Calculated properties

Q: What does r2SCAN+rVV10 give for orthorhombic InGaSe<sub>3</sub> (Cmc2<sub>1</sub>)?
A: The G-modulus is 14.5 GPa, the Young's modulus is 38.4 GPa, the Poisson ratio is 0.32, the volumetric mass density is 5.46 g/cc, the bulk modulus (K) is 30.7 GPa and the universal anisotropy index A^U is 7.9.

Task: estimate the r²SCAN result for orthorhombic LaMg<sub>4</sub>Al<sub>2</sub> (Cmmm).
Answer: G-modulus 31 GPa and Young's modulus 78 GPa

Q: What does r²SCAN give for tetragonal TiPd<sub>6</sub>Ag (P4/mmm)?
A: The G-modulus is 54.0 GPa, the Young's modulus is 147 GPa, the Poisson ratio is 0.36, the volumetric mass density is 10.9 g/cc, the bulk modulus (K) is 172 GPa and the universal anisotropy index A^U is 2.0.

Q: What does r2SCAN+rVV10 give for KSb (P21/c)?
A: The G-modulus is 8 GPa and the Young's modulus is 21 GPa.

Q: What does r²SCAN give for Y3RuAg (C2/m)?
A: The G-modulus is 19.3 GPa, the Young's modulus is 52.8 GPa, the Poisson ratio is 0.37, the volumetric mass density is 6.43 g/cc, the bulk modulus (K) is 65.2 GPa and the universal anisotropy index A^U is 2.2.

Q: What does r²SCAN give for orthorhombic ScAsS (Pnma)?
A: The G-modulus is 40 GPa and the Young's modulus is 97 GPa.

Q: What does r²SCAN give for tetragonal Ca<sub>4</sub>Zn<sub>2</sub>N (I4<sub>1</sub>/amd)?
A: The G-modulus is 26.3 GPa, the Young's modulus is 65.5 GPa, the Poisson ratio is 0.24, the volumetric mass density is 3.07 g/cc, the bulk modulus (K) is 41.8 GPa and the universal anisotropy index A^U is 0.38.

Task: estimate the r²SCAN result for tetragonal Ba<sub>2</sub>NiCuN (P4/mmm).
Answer: G-modulus 28.3 GPa, Young's modulus 73.0 GPa, Poisson ratio 0.29, volumetric mass density 5.90 g/cc, bulk modulus (K) 55.5 GPa and universal anisotropy index A^U 1.8

Task: estimate the r²SCAN result for orthorhombic La<sub>2</sub>MoN<sub>3</sub> (Immm).
Answer: G-modulus 80.0 GPa, Young's modulus 205 GPa, Poisson ratio 0.28, volumetric mass density 7.26 g/cc, bulk modulus (K) 146 GPa and universal anisotropy index A^U 0.48

Q: What does r2SCAN+U give for Na3MgMn2O6 (P1)?
A: The G-modulus is 78.6 GPa, the Young's modulus is 193 GPa, the Poisson ratio is 0.23, the volumetric mass density is 4.02 g/cc, the bulk modulus (K) is 117 GPa and the universal anisotropy index A^U is 0.30.

Task: estimate the r²SCAN result for tetragonal BaSr<sub>2</sub>In (P4mm).
Answer: G-modulus 11.3 GPa, Young's modulus 27.5 GPa, Poisson ratio 0.21, volumetric mass density 3.74 g/cc, bulk modulus (K) 16.0 GPa and universal anisotropy index A^U 0.12

Q: What does r2SCAN+rVV10 give for tetragonal ordered In<sub>0.5</sub>Al<sub>0.5</sub>Sb (I-42d)?
A: The G-modulus is 27.2 GPa, the Young's modulus is 69.4 GPa, the Poisson ratio is 0.28, the volumetric mass density is 5.05 g/cc, the bulk modulus (K) is 51.8 GPa and the universal anisotropy index A^U is 0.53.

Task: estimate the r²SCAN result for Mn3FeCo4 (P4/mmm).
Answer: G-modulus 117 GPa, Young's modulus 296 GPa, Poisson ratio 0.26, volumetric mass density 8.25 g/cc, bulk modulus (K) 205 GPa and universal anisotropy index A^U 0.22

Q: What does r²SCAN give for CuV2Te2O10 (P-1)?
A: The G-modulus is 44.6 GPa, the Young's modulus is 109 GPa, the Poisson ratio is 0.22, the volumetric mass density is 5.40 g/cc, the bulk modulus (K) is 58.6 GPa and the universal anisotropy index A^U is 1.9.

Q: What does r²SCAN give for orthorhombic Rb<sub>2</sub>MgTe<sub>2</sub> (Ibam)?
A: The G-modulus is 7 GPa and the Young's modulus is 19 GPa.

Q: What does r2SCAN+rVV10 give for Y4SiTe3 (Cmmm)?
A: The G-modulus is 39.9 GPa, the Young's modulus is 99.8 GPa, the Poisson ratio is 0.25, the volumetric mass density is 5.65 g/cc, the bulk modulus (K) is 66.4 GPa and the universal anisotropy index A^U is 1.1.

Task: estimate the r2SCAN+rVV10 result for triclinic BaV<sub>2</sub>O<sub>2</sub>F<sub>8</sub> (P-1).
Answer: G-modulus 22.3 GPa, Young's modulus 55.7 GPa, Poisson ratio 0.25, volumetric mass density 4.14 g/cc, bulk modulus (K) 36.2 GPa and universal anisotropy index A^U 1.1

Q: What does GGA-PBEsol give for A15 Mo<sub>3</sub>Ir?
A: The G-modulus is 120 GPa and the Young's modulus is 319 GPa.

Task: estimate the r²SCAN result for Au3HSe2O8 (C2/m).
Answer: G-modulus 11 GPa and Young's modulus 28 GPa

Q: What does r²SCAN give for monoclinic VCr<sub>2</sub>Ga<sub>2</sub> (C2/m)?
A: The G-modulus is 79.4 GPa, the Young's modulus is 190 GPa, the Poisson ratio is 0.20, the volumetric mass density is 6.73 g/cc, the bulk modulus (K) is 104 GPa and the universal anisotropy index A^U is 0.90.

Task: estimate the r²SCAN result for K2HgSnS4 (I-42m).
Answer: G-modulus 14 GPa and Young's modulus 36 GPa

Experimentally, ZrS2 (P-3m1) has a bulk modulus of 32.7 GPa (powder, synchrotron XRD without pressure medium). Experimentally, ZrS2 (hexagonal, P-3m1) has a density of 3.82 g/cm³ (theoretical density).
Task: estimate the r2SCAN+rVV10 result for rhombohedral ZrS<sub>2</sub> (R-3m).
Answer: G-modulus 21.4 GPa, Young's modulus 53.7 GPa, Poisson ratio 0.26, volumetric mass density 3.72 g/cc, bulk modulus (K) 28.2 GPa and universal anisotropy index A^U 9.3

Task: estimate the r²SCAN result for rhombohedral LaY<sub>4</sub>Se<sub>5</sub> (R-3m).
Answer: G-modulus 34.9 GPa, Young's modulus 91.7 GPa, Poisson ratio 0.31, volumetric mass density 5.97 g/cc, bulk modulus (K) 81.3 GPa and universal anisotropy index A^U 4.1

Q: What does r²SCAN give for rhombohedral NaHoO<sub>2</sub> (R-3m)?
A: The G-modulus is 61 GPa and the Young's modulus is 151 GPa.

Q: What does r²SCAN give for trigonal BaPdPtO<sub>6</sub> (P312)?
A: The G-modulus is 34.1 GPa, the Young's modulus is 91.3 GPa, the Poisson ratio is 0.34, the volumetric mass density is 6.51 g/cc, the bulk modulus (K) is 89.0 GPa and the universal anisotropy index A^U is 0.93.

Task: estimate the r²SCAN result for tetragonal Sc<sub>2</sub>CuAg (P4/mmm).
Answer: G-modulus 38.4 GPa, Young's modulus 101 GPa, Poisson ratio 0.32, volumetric mass density 5.86 g/cc, bulk modulus (K) 92.2 GPa and universal anisotropy index A^U 0.43

Q: What does r²SCAN give for cubic LaPo (Fm-3m)?
A: The G-modulus is 19 GPa and the Young's modulus is 50 GPa.

Task: estimate the r²SCAN result for cubic ZrIr<sub>2</sub> (Fd-3m).
Answer: G-modulus 135 GPa and Young's modulus 346 GPa

Task: estimate the r²SCAN result for tetragonal Hf<sub>2</sub>RuPdBi<sub>2</sub> (I-42d).
Answer: G-modulus 52.1 GPa, Young's modulus 138 GPa, Poisson ratio 0.32, volumetric mass density 12.4 g/cc, bulk modulus (K) 130 GPa and universal anisotropy index A^U 0.00

Q: What does r²SCAN give for orthorhombic Sn(PO<sub>4</sub>)F (Pnma)?
A: The G-modulus is 42 GPa and the Young's modulus is 105 GPa.

Q: What does r²SCAN give for tetragonal SrMg<sub>2</sub>SnGe (I4mm)?
A: The G-modulus is 28.6 GPa, the Young's modulus is 71.1 GPa, the Poisson ratio is 0.24, the volumetric mass density is 4.23 g/cc, the bulk modulus (K) is 46.2 GPa and the universal anisotropy index A^U is 0.22.

Task: estimate the r2SCAN+U+rVV10 result for tetragonal Co<sub>2</sub>O<sub>3</sub> (I-4m2).
Answer: G-modulus 20 GPa and Young's modulus 56 GPa